Calculated properties

compound & symmetry & system & method & remark & result & experimental value \\
\hline
Co3Si7 & Im-3m & - & B3LYP+SOC & doubtful: differences from other cells or methods may come from unequal k-meshes, smearings or other settings & calculated largest energy gap near the Fermi level 0.919 eV; calculated HOMO-LUMO gap 0.919 eV & - \\
H2HgNCl & Pmma & neutral vacant nitrogen site (Va_N), 40-atom cell & rVV10 & - & calculated largest energy gap near the Fermi level 1.439 eV; calculated HOMO-LUMO gap 0.097 eV & - \\
SrBi2HfO6 & R3 & - & DD-RSH-CAM & - & calculated largest energy gap near the Fermi level 4.781 eV; calculated HOMO-LUMO gap 4.781 eV & - \\
TaTe4I & P-1 & - & rVV10 & - & calculated largest energy gap near the Fermi level 0.328 eV; calculated HOMO-LUMO gap 0.328 eV & - \\
GaAlS3 & R32 & neutral aluminum on the gallium site (Al_Ga), 40-atom cell & DFT-PBEsol & - & calculated largest energy gap near the Fermi level 1.430 eV; calculated HOMO-LUMO gap 1.430 eV & - \\
Mg2Pb5S5Se2 & Cm & - & DD-RSH-CAM+SOC & - & calculated largest energy gap near the Fermi level 0.240 eV; calculated HOMO-LUMO gap 0.240 eV & - \\
ferroelectric lithium niobate & - & lutetium-for-niobium substitution (Lu_Nb), 1 in 8 & DFT-r2SCAN & - & calculated largest energy gap near the Fermi level 2.600 eV; calculated HOMO-LUMO gap 0.639 eV & undoped LiNbO3 (R3c): band gap = 4.0 eV (approximate) \\
BaAu2SnS4 & C2221 & bismuth-for-tin substitution (Bi_Sn), 1 in 4 & r²SCAN+D3(BJ) & - & calculated largest energy gap near the Fermi level 1.042 eV; calculated HOMO-LUMO gap 0.000 eV & - \\
TlSe-type InGaTe2 & I4/mcm & - & PBE0-1/3 & - & calculated largest energy gap near the Fermi level 1.100 eV; calculated HOMO-LUMO gap 1.100 eV & - \\
hexagonal gadolinium oxide & P-3m1 & hydrogen-for-oxygen substitution (H_O) (4-fold site), 1 in 18 & DFT-PBEsol & - & calculated largest energy gap near the Fermi level 3.126 eV; calculated HOMO-LUMO gap 0.000 eV & undoped Gd2O3 (Ia-3): band gap = 5.2 eV \\
Ra2LuSbO6 & Fm-3m & neutral lutetium interstitial (Lu_i), 30-atom cell & r²SCANh & - & calculated largest energy gap near the Fermi level 2.701 eV; calculated HOMO-LUMO gap 0.000 eV; highest spin moment of any atom 0.092 μB & - \\
rhombohedral bismuth ferrite & R3c & lithium-for-bismuth substitution (Li_Bi), 1 in 8 & DFT-HSE06 & - & calculated largest energy gap near the Fermi level 1.815 eV; calculated HOMO-LUMO gap 1.815 eV; total spin moment per cell 2 μB; highest spin moment of any atom 4.072 μB & - \\
barium indate & Pmm2 & - & DFT-HSE06 & - & calculated largest energy gap near the Fermi level 1.778 eV; calculated HOMO-LUMO gap 1.778 eV & Ba2In2O5 (Ima2): optical gap = 2.94 eV (at an unstated temperature, by diffuse reflectance spectroscopy, on a polycrystal) \\
Cu2ZnSnS4 & Pmn21 & Ta substituting for Sn, 1 in 4 & DFT (LDA) & doubtful: the moment doesn't fit the electron count, so bands are partly filled on this k-mesh & calculated largest energy gap near the Fermi level 0.605 eV; calculated HOMO-LUMO gap 0.000 eV & - \\
InAl2BP4 & Pm & - & r²SCANh & - & calculated largest energy gap near the Fermi level 1.281 eV; calculated HOMO-LUMO gap 1.281 eV & - \\
Cd5ZnSe2Te4 & P3m1 & - & DFT-HSE06 & - & calculated largest energy gap near the Fermi level 1.140 eV; calculated HOMO-LUMO gap 1.140 eV & - \\
Sn3Br2I4 & P-3m1 & - & DFT (LDA) & - & calculated largest energy gap near the Fermi level 1.502 eV; calculated HOMO-LUMO gap 1.502 eV & - \\
AlSeAt & C2/m & - & r²SCAN+D3(BJ) & - & calculated largest energy gap near the Fermi level 1.579 eV; calculated HOMO-LUMO gap 1.579 eV & - \\
CuZnP2O7 & C2 & - & DFT-r2SCAN & - & calculated largest energy gap near the Fermi level 2.744 eV; calculated HOMO-LUMO gap 1.137 eV & - \\
silver indium telluride & P-4m2 & neutral vacant tellurium site (Va_Te), 32-atom cell & DFT-HSE06 & - & calculated largest energy gap near the Fermi level 0.868 eV; calculated HOMO-LUMO gap 0.868 eV & undoped AgInTe2 (I-42d): band gap = 1.04 eV \\
ilmenite-type magnesium metagermanate & - & - & LAK & - & calculated largest energy gap near the Fermi level 5.120 eV; calculated HOMO-LUMO gap 5.120 eV & MgGeO3 (Pbca): optical gap = 5.68 eV (polycrystal, 295 K, diffuse reflectance) \\
AgIn3Sb2Te2 & P-4m2 & cadmium-for-indium substitution (Cd_In) (next to 2 Sb and 2 Te), 1 in 12 & DFT-HSE06 & - & calculated largest energy gap near the Fermi level 0.359 eV; calculated HOMO-LUMO gap 0.000 eV & - \\
MgZn5SSe5 & Cm & - & r²SCAN0 & - & calculated largest energy gap near the Fermi level 3.708 eV; calculated HOMO-LUMO gap 3.708 eV & - \\
β-zinc molybdate & - & - & HISS & - & calculated largest energy gap near the Fermi level 4.504 eV; calculated HOMO-LUMO gap 4.504 eV & band gap = 3.22 eV (wolframite) \\
Zr2TiSn2Se10 & C2/m & - & HSEsol & - & calculated largest energy gap near the Fermi level 0.655 eV; calculated HOMO-LUMO gap 0.655 eV & - \\
Sc3InAl2N6 & Pm & Ga substituting for Al (site 2 of 2), 1 in 8 & DFT-HSE06 & - & calculated largest energy gap near the Fermi level 2.366 eV; calculated HOMO-LUMO gap 2.366 eV & - \\
stannite copper zinc germanium sulfide & I-42m & - & r²SCAN0 & - & calculated largest energy gap near the Fermi level 2.565 eV; calculated HOMO-LUMO gap 2.565 eV & band gap = 2.25 eV (stannite, 300 K, direct) \\
GeSiO4 & I-4 & tin-for-germanium substitution (Sn_Ge), 1 in 5 & DD-RSH-CAM & - & calculated largest energy gap near the Fermi level 9.437 eV; calculated HOMO-LUMO gap 9.437 eV & - \\
CaSnO3 & Pnma & Pb substituting for Sn, 1 in 8 & DFT-HSE06 & - & calculated largest energy gap near the Fermi level 3.665 eV; calculated HOMO-LUMO gap 3.665 eV & undoped CaSnO3 (Pnma): optical gap = 4.44 eV (at an unstated temperature) \\
BeCdGe2As4 & I-4 & silicon-for-germanium substitution (Si_Ge) (site 1 of 2), 1 in 10 & DSH & - & calculated largest energy gap near the Fermi level 1.121 eV; calculated HOMO-LUMO gap 1.121 eV & - \\
Ba2SeH2 & P-3m1 & - & DFT-HSE06 & - & calculated largest energy gap near the Fermi level 2.905 eV; calculated HOMO-LUMO gap 2.905 eV & - \\